a hybrid's calculation of manganese's light (HSE06 ΔSCF on r2SCAN+U's structure, scaled to measurement) run on As2 O7 Zn2 in No. 15 finished: Mn²⁺ photoluminescence (PL) energy = 1.773 eV
a hybrid's calculation of manganese's light (HSE06 ΔSCF on r2SCAN+U's structure, scaled to measurement) run on B2 Mg1 O5 Sr1 in No. 14 finished: Mn²⁺ photoluminescence (PL) energy = 1.44 eV
a hybrid's calculation of manganese's light (HSE06 ΔSCF on r2SCAN+U's structure, scaled to measurement) run on Mg4 S1 Se2 Te1 in No. 31, ion: Mn2+, site: Mg finished: Mn²⁺ photoluminescence (PL) energy = 2.17 eV
a hybrid's calculation of manganese's light (HSE06 ΔSCF on r2SCAN+U's structure, scaled to measurement) run on Pb3ZnNb2O9 in Cm finished: Mn²⁺ photoluminescence (PL) energy = 1.794 eV
a hybrid's calculation of manganese's light (HSE06 ΔSCF on r2SCAN+U's structure, scaled to measurement) run on Mg1 O3 Se1 in No. 62 finished: Mn²⁺ photoluminescence (PL) energy = 1.779 eV